DFT results

Hg2As3I [C2/c, no. 15] | hybrid DFT (HSE06) | calculated band gap E_g: 1.37 eV
hcp Ti, +3% biaxial strain parallel to (0001) | DFT-PBEsol | calculated band gap E_g: 0.00 eV [expt.: unstrained Ti (P63/mmc): band gap 0 eV (a metal, no gap)]
calcite-type InBO3 | an optimally tuned hybrid with spin-orbit coupling | calculated band gap E_g: 5.91 eV [expt.: band gap 5.4 eV (powder)]
perite (PbBiO2Cl) | hybrid DFT (HSE06) | calculated band gap E_g: 3.08 eV [expt.: optical gap 2.45 eV (at an unstated temperature, by diffuse reflectance, on a powder)]